DFT results

Mn5O9 (space group P2/m); r2SCAN+U; net magnetization 0.0 Bohr magnetons per atom
RbLiOs₂O₆ (space group P6₃/mcm); r2SCAN with spin-orbit coupling, self-consistent; K (self-consistent r2SCAN+SOC) 40.07 MJ/m³; magnetocrystalline anisotropy energy (MAE) per magnetic atom from self-consistent r²SCAN calculations 19.51 meV
LiCa₂Ir₃ (space group P6₃/mmc); r²SCAN; ρ 10.29 g/cm3; E_coh 4.96 eV per atom; DOS at E_F 0.45 per eV per atom
SiS₄ (space group I4₁/amd); TASK; calculated direct–fundamental bandgap difference (TASK) 0.09 eV
rock-salt sodium fluoride (space group Fm-3m), +1% biaxial strain parallel to (001), zero out-of-plane strain; GGA-PBEsol; mean nearest-neighbour (NN) spacing 2.323 Å; shortest bond length from F to its first coordination sphere 2.323 Å; longest center-to-vertex distance in the F coordination polyhedron 2.346 Å
TaMoSe₂S₂ (space group P-6m2); GGA-PBEsol; electrical resistivity at 300 K 177 μΩ·cm
wurtzite InN (space group P63mc), +1% biaxial strain in the (0001) plane; GGA-PBEsol; lowest zone-center optical phonon frequency (negative if imaginary) 85.95 cm⁻¹
Co2Ag2Si3Ge (space group Pm); r2SCAN+rVV10; electronic density of states near the Fermi level (within about 0.4 eV) 0.376 states/eV per atom
Rh₂Te₃ (space group P-31m); r²SCAN; ρ 8.45 g/cm3; E_coh 3.95 eV per atom; DOS at E_F 0.719 per eV per atom
Li₂BaF₄ (space group P4/nbm); r²SCAN; net magnetization 0.0 Bohr magnetons per atom
ordered Zn₀.₅Hg₀.₅Te (space group P-4m2); GGA-PBEsol; G_Hill 17.53 GPa; E_Hill 46.68 GPa; highest Γ-point phonon frequency of the simulation cell 174.8 cm⁻¹; ΔH_mix relative to ZnTe (F-43m) and HgTe (F-43m) 12.77 meV/atom; ν_VRH 0.332; speed of sound (longitudinal, polycrystalline) 3.167 km/s
L12 YPd₃ (space group Pm-3m); GGA-PBE; ρ 9.63 g/cm3; energy above the convex hull of competing phases -163 meV/atom; E_coh 4.69 eV per atom; DOS at E_F 0.44 per eV per atom
BaCdAs2O7 (space group P-1); G0W0 with spin-orbit coupling; calculated E_gap 5.5 eV
beta-lithium iron phosphate; r2SCAN+U; volume expansion on Li insertion, relative to the empty host 9.1 %; average voltage for full Li extraction 3.30 V; mean binding energy of lithium in the compound 3.30 eV per atom; average voltage for complete lithium deintercalation 3.30 V
2H-silver indium oxide; PET-OMAD-S (machine-learned potential) (remark: without LO-TO splitting); highest-frequency Γ mode without LO–TO splitting 640 cm⁻¹; vs experimental value: AgInO2 (3-layer polytype, R-3m): highest zone-centre phonon = 614 cm⁻¹ (powder, Raman)
InTaS₂ (space group P-6m2); r²SCAN; V/N 21 Å³/atom
2H-lanthanum dibromide (space group P6₃/mmc), compare: mixture; PBEsol against the same mixture; ΔE vs. competing-phase mixture (PBEsol) 39 meV/atom
SrCdSi (space group P-6m2); r²SCAN; calculated E_gap 0.0 eV
MnNiBe₂ (space group P4/mmm); r2SCAN+rVV10; maximum local magnetic moment 3.20 μ_B; saturation magnetisation μ_0M_s 0.00 T; absolute DOS spin polarization at E_F 0.0 %; energy gain of the FM state over the most stable alternative spin configuration -30.7 meV per magnetic atom
cesium hexachlorogermanate (space group Fm-3m); GGA-PBEsol; lowest zone-center optical phonon frequency (negative if imaginary) 50.54 cm⁻¹
LiYbInPb (space group Pmmm), spin-unpolarized; r²SCAN; calculated E_gap 0.0 eV
BeB₂O₄ (space group Pna2₁); r²SCAN; calculated smallest direct gap 9.20 eV
Nb₇Au (space group Im-3m); LDA; B_0 204 GPa
SiGe (space group P-6m2), +3.6% biaxial strain in the (0001) plane; PBE0 (remark: doubtful: the step to a band edge, which was taken from another method's bands, may not hold here); calculated E_g^dir 1.174 eV